TaFe2Ir (P4/mmm)
functional: DFT-r2SCAN
average QTAIM charge of Ta: 1.28 e
average QTAIM charge of Fe: 0.07 e
average QTAIM charge of Ir: -1.42 e

Bi3S4(40-1) surface (C2/m), top layer half a layer of Bi, then S
functional: r2SCAN+rVV10
displacement of surface bismuth atoms away from the middle of the slab: -0.73 angstrom

Nb5B3 (Amm2)
functional: DFT-r2SCAN
total magnetic moment per atom: 0.00 μ_B/atom

Y3MgPt8 (R3m)
functional: DFT-r2SCAN
formation energy from the elements: -1.07 eV/atom

normal spinel dimagnesium titanate
functional: DFT-r2SCAN
bulk modulus B: 167 GPa
observed: bulk modulus 152 GPa (cubic inverse spinel, ultrasonic measurements)

Ba2BiScO5 (Cmc21)
functional: DFT-r2SCAN
magnitude of C_Q(Sc): 8.21 MHz
highest pure quadrupole resonance frequency of scandium: 1.73 MHz

SnAs4Se7 (P-3m1), electrons
functional: HSE06 + SOC
thermoelectric power at 600 K and a carrier density of 1e+18 cm⁻³: -272 μV K⁻¹
thermoelectric power at 600 K and a carrier density of 1e+19 cm⁻³: -199 μV K⁻¹
thermoelectric power at 600 K and a carrier density of 1e+20 cm⁻³: -90 μV K⁻¹

Mg6CdZnO8 (P4/mmm)
functional: DFT-r2SCAN
wavenumber of the highest-lying longitudinal polar phonon: 686 1/cm

Ga4As3Sb (R3m)
functional: DFT-r2SCAN
calculated band gap E_g: 0.00 eV
observed: GaAs0.75Sb0.25 (alloy, F-43m): band gap 1.08 eV (film, 300 K, photoemission)

PbZn3S4 (P-43m), lithium incorporated on the zinc sublattice, sublattice concentration 1/12
functional: optPBE-vdW
remark: doubtful: it includes the strain energy of another functional's geometry
substitution energy E_sub: -1.02 eV

Cd4S3Te (Cm)
functional: DFT-r2SCAN
frequency of the lowest Γ-point optical mode (negative values denote imaginary frequencies): 31.01 1/cm

orthorhombic Mg2SiO4(101)/cubic ZnSe(100)
functional: r2SCAN+rVV10 with HSE06 band edges
valence-band offset (Mg2SiO4 minus ZnSe): -2.03 eV
conduction-band offset (Mg2SiO4 minus ZnSe): 2.41 eV